DFT results

- Sr2Ag6In (P-3m1), (10-10) surface, 15.9 Å film: PBEsol (remark: doubtful) electronic density of states near the Fermi level (within about 0.2 eV) 0.349 states/eV per atom
- Pb3Zr2TiO9 (Cm): r2SCAN DOS effective mass m_d* of the conduction band 2.0 mₑ, conduction-band effective DOS at 300 K 7e+19 per cm³, CB1–CB2 separation 0.20 eV, valence-band hole effective mass 0.75 mₑ, DOS effective mass m*_DOS (holes) 0.88 mₑ, valence band effective density of states N_v at 300 K 2.1e+19 per cm³
- tetragonal RhBa2O4 (I41/acd), T = 300 K: r2SCAN (remark: metallic, and in good metals electrons carry most of the heat; the lattice part leaves out scattering by electrons, so may be too high) phononic part of the thermal conductivity for heat flow along the crystallographic a axis 2.8 W m-1 K-1, lattice thermal conductivity along the b axis 2.8 W m-1 K-1, κ_ph ∥ c 1.6 W m-1 K-1
- orthorhombic Al4AsBi3 (Pmm2): HISS volume per atom 29 Å^3/atom
- tetragonal magnesium boron nitride (Mg3BN3) (P4/mmm): HSE06 volume per atom 11 Å^3/atom [experiment: Mg3BN3 (P63/mmc): volume 12.46 Å³/atom (diffraction)]
- Pd6InTe2 (P-62m): r2SCAN plasma frequency 3.40 eV, rms Fermi velocity ⟨v_F²⟩^(1/2) 4.65 ×10⁵ m/s, figure of merit ρ_0λ 21.4 ×10⁻¹⁶ Ω m², minimum unscreened plasma frequency 3.11 eV, largest principal plasma frequency 3.93 eV, ρλ product along the best axis 15.8 ×10⁻¹⁶ Ω m²
- orthorhombic Pd6FeV2 (Fmmm): r2SCAN volume per atom 14 Å^3/atom
- Ca3WO6(001) deposited on GaAs(100), lattice match 2: r2SCAN+rVV10 with HSE06 band edges VBM of Ca3WO6 relative to GaAs -3.53 eV, CBM of Ca3WO6 relative to GaAs -0.216 eV